Compound & Space group & Case & Method & Remark & Volume per atom [Å3/atom] & measured \\
\hline
Mg2PtSi & P63/mmc & - & LDA & - & 16.4 & volume 16.73 Å³/atom (diffraction) \\
Y2Pd4ZnSi3 & P-4m2 & - & r2SCAN & - & 17.3 & - \\
monoclinic TiO(SO3) & P21/c, No. 14 & - & r2SCAN+U+rVV10 & - & 12.3 & - \\
tetragonal Ni4RhGa5 & P4/mmm, No. 123 & - & r2SCAN & - & 12.3 & - \\
tetragonal FeRh4Ga3 & P4/mmm, No. 123 & - & r2SCAN & - & 13.4 & - \\
orthorhombic MgPdAuGa & Pmmm, No. 47 & - & r2SCAN & - & 15.9 & - \\
tetragonal HfCuSn & P4/nmm, No. 129 & - & r2SCAN & - & 18.6 & - \\
tetragonal CrFe5In2 & I4/mmm, No. 139 & - & r2SCAN & doubtful & 14.5 & - \\
orthorhombic Cs2ZnSiO4 & Cmc21, No. 36 & - & r2SCAN & - & 18.5 & - \\
C9H12N2O3 & P-1 & - & r2SCAN+rVV10 & - & 8.9 & - \\
MnGaAl & P42/mmc & - & HSE12s & doubtful & 19.1 & - \\
trigonal S & P3221, No. 154 & +1.5% (11-20) biaxial strain & HSE06+D3 & - & 27.4 & unstrained S (Fddd): volume 25.76 Å³/atom (298 K, diffraction) \\
hexagonal CuH & P63mc, No. 186 & - & OFR2 & - & 7.8 & volume 8.36 Å³/atom (diffraction) \\
triclinic Bi2GeTeO8 & P-1, No. 2 & - & r2SCAN & - & 12.3 & - \\
tetragonal Nb3C2 & P4/mbm, No. 127 & - & PBEsol & - & 11.8 & - \\
monoclinic Ag2CdSiTe3Se & Cm, No. 8 & - & HSE06 & - & 30.2 & - \\